{"formula": "HfNiSi", "sg": "F-43m, no. 216", "xc": "r²SCAN", "calculated smallest valence-to-conduction band gap at the same k-point [eV]": 1.450}
{"formula": "monoclinic double perovskite CaMoO₆Sr₂", "xc": "GGA-PBE", "enthalpy of formation [eV per atom]": -2.69}
{"formula": "Cu₄HMgMn", "sg": "F-43m, no. 216", "xc": "r²SCAN", "net spin moment [μB/atom]": 0.61}
{"formula": "KHgCl", "sg": "Cmcm", "xc": "r²SCAN", "enthalpy of formation [eV per atom]": -1.44}
{"formula": "yttrium tetraboride", "sg": "P4/mbm, no. 127", "xc": "GGA-PBE", "crystal density [g/cm3]": 4.33, "energy relative to competing phases [meV per atom]": -112, "E_coh per atom [eV per atom]": 6.44, "electronic density of states at the Fermi level N(E_F) [per eV per atom]": 0.11, "measured": "density 4.29 g/cm³ (UB4 type, single crystal, grown in Al flux)"}
{"formula": "lithium tetrafluoroborate", "sg": "I4₁/amd, no. 141", "xc": "GGA-PBEsol", "enthalpy of formation [eV per atom]": -2.94, "measured": "LiBF4 (P3121): formation enthalpy -1843 kJ/mol (298.15 K, National Bureau of Standards critical evaluation of thermochemical measurements)"}
{"formula": "AlGaInSb₃", "sg": "P3m1, no. 156", "case": "uniaxial strain ∥ [1-100]: +1.5%", "xc": "GGA-PBE", "V/N [Å3/atom]": 32.4}
{"formula": "Hf₅Lu", "sg": "P-62m, no. 189", "xc": "r²SCAN", "crystal density [g/cm3]": 12.79, "energy relative to competing phases [meV per atom]": 18, "E_coh per atom [eV per atom]": 6.01, "electronic density of states at the Fermi level N(E_F) [per eV per atom]": 0.62}
{"formula": "tetragonal IrV", "xc": "GGA-PBE", "enthalpy of formation [eV per atom]": -0.50}
{"formula": "BrCl₄Rb₂Sb", "sg": "P1, no. 1", "xc": "r2SCAN+rVV10", "calculated E_gap [eV]": 3.48}
{"formula": "NiSb₃Zr₅", "sg": "P6₃/mcm, no. 193", "xc": "a learned potential, quasi-harmonic to first order, on a structure that the potential relaxed and DFT didn't", "average linear thermal expansion coefficient at 300 K (machine-learning potential) [×10⁻⁶ K⁻¹]": 9.0, "MLIP-predicted mean CLTE, 300 K to 1000 K [×10⁻⁶ K⁻¹]": 9.3, "thermodynamic Grüneisen parameter at 300 K computed with a machine-learned interatomic potential": 1.79, "constant-volume temperature derivative of pressure at 300 K from a machine-learned force field [MPa/K]": 3.50, "lattice thermal expansion coefficient (1/a)(da/dT) at 300 K with an ML potential [×10⁻⁶ K⁻¹]": 6.9, "coefficient of thermal expansion in the b direction at 300 K calculated with a machine learning interatomic potential [×10⁻⁶ K⁻¹]": 6.9}
{"formula": "B33 AlZr", "xc": "r²SCAN", "calculated E_gap [eV]": 0.00, "measured": "band gap 0 eV (metallic, no gap)"}
{"formula": "LuSbPNF2", "sg": "Pm", "case": "2 + 2 superlattice", "xc": "GGA-PBE", "V/N [Å3/atom]": 18.3}
{"formula": "AlGaN₂", "sg": "P4/mmm, no. 123", "xc": "r²SCAN", "calculated E_gap [eV]": 1.70}
{"formula": "I₄PdPt", "sg": "C2/c, no. 15", "xc": "r2SCAN+rVV10", "crystal density [g/cm3]": 7.03, "E_coh per atom [eV per atom]": 2.92}
{"formula": "pyrite-type rhodium diselenide", "sg": "Pa-3, no. 205", "xc": "PET-OMAD-S (machine-learned potential)", "lowest zone-centre optic mode frequency (negative when imaginary) [cm⁻¹]": 85.29}